Calculated properties

With r2SCAN, at 300 K with vibrations, we obtain for Al2IrGd [Cmcm] a r2SCAN volume at room temperature including vibrational effects of 19.45 Å³/atom. Calculations on lanthanum hexaboride [Pm-3m] with r2SCAN, at 300 K with vibrations yield a r2SCAN volume at room temperature including vibrational effects of 10.36 Å³/atom. In experiments on it, the volume is 10.26 Å³/atom (diffraction). Calculations on Sc2HgN [Cmcm] with r2SCAN, at 300 K with vibrations yield a r2SCAN volume at room temperature including vibrational effects of 16.50 Å³/atom. With r2SCAN, at 300 K with vibrations, we obtain for Ni3Ca2O8 [C2/m] a r2SCAN volume at room temperature including vibrational effects of 11.16 Å³/atom.